| Compound | Symmetry | System | Method | Remark | Theoretical VBM–CBM gap [eV] | measured |
|---|---|---|---|---|---|---|
| WN | Pm-3m | - | r2SCAN | - | 0.00 | - |
| trigonal lithium calcium telluride (Li2CaTe2) | P-3m1 | - | HSE06 | - | 3.19 | - |
| orthorhombic stannous selenide | Pnma | - | HSE06 | - | 0.29 | band gap 0.9 eV (orthorhombic GeS type) |
| triclinic palladium bismuth antimonide (Pd4BiSb12) | P1 | - | r2SCAN | - | 0.00 | - |
| orthorhombic copper tantalum sulfide (CuTaS3) | Pnma | +1% biaxial strain in the (001) plane | r2SCAN | - | 0.68 | unstrained CuTaS3 (Pnma): band gap 1.24 eV (photoluminescence) |
| trigonal aluminum bismuth oxide (AlBiO4) | P3221 | - | PBEsol | doubtful | 1.19 | - |
| LiZnVO4 | Pc | - | HSE06 | - | 4.93 | - |
| triclinic Hg2NbOF5 | P1 | - | HSE06 | - | 4.14 | - |
| HgScGaI6 | P312 | - | HSE06 | - | 1.49 | - |
| tetragonal copper tungsten sulfide | P-42m | 2D form, 1 layer | HSE06 | - | 2.52 | Cu2WS4 (I-42m): optical gap 2.1 eV (roughly, at an unstated temperature, by diffuse reflectance, on a powder) |
| monoclinic hafnium trisulphide | P21/m | - | HSE06 with spin-orbit coupling | - | 1.97 | optical gap 2.8 eV (ZrSe3 type, optical absorption) |
| monoclinic platinum cobalt germanide (PtCo3Ge4) | Pm | - | rSCAN | - | 0.00 | - |
| cubic tricesium bismuthide | Fm-3m | - | DD-RSH-CAM with spin-orbit coupling | - | 0.81 | band gap 0.55 eV (β) |
| hexagonal hafnium bismuth phosphide (Hf2BiP) | P63/mmc | - | r2SCAN | - | 0.00 | - |
| hexagonal GeSiC2 | P-6m2 | +1.5% shear strain between [11-20] and [0001] | HSE06@PBE | - | 2.09 | - |
| orthorhombic Ca-Pt-Al compound CaPtAl2 | Cmcm | - | r2SCAN | - | 0.00 | - |
| triclinic K2SbBrCl5 | P-1 | - | HSEsol | - | 0.97 | - |
| trigonal Sb2PoTe2 | P-3m1 | - | HSE06 | - | 0.29 | - |
| β-potassium bismuth disulfide | - | on the lattice of TlBiS2 | HSE06@PBE | - | 2.12 | unstrained KBiS2 (R-3m): band gap 1.55 eV (powder, diffuse reflectance) |
| rhombohedral cerium cadmium nitride (CeCdN2) | R-3m | - | r2SCAN | - | 1.42 | - |
| orthorhombic indium gallium aluminum phosphide (InGaAlP3) | Imm2 | (010) surface, 9.9 Å film | HSE06@PBE | - | 1.62 | - |
| tetragonal manganese titanium oxide (MnTiO4) | I41md | - | PBE+U | - | 0.43 | - |
| rhombohedral scandium gallium aluminum oxide (ScGaAl2O6) | R3 | +0.5% uniaxial strain along [0001] | PBE | - | 4.71 | - |
| K | Im-3m | (001) surface, 5.2 Å film | AM05 | - | 0.00 | bulk K (bcc, Im-3m): band gap 0 eV (a metal, no gap) |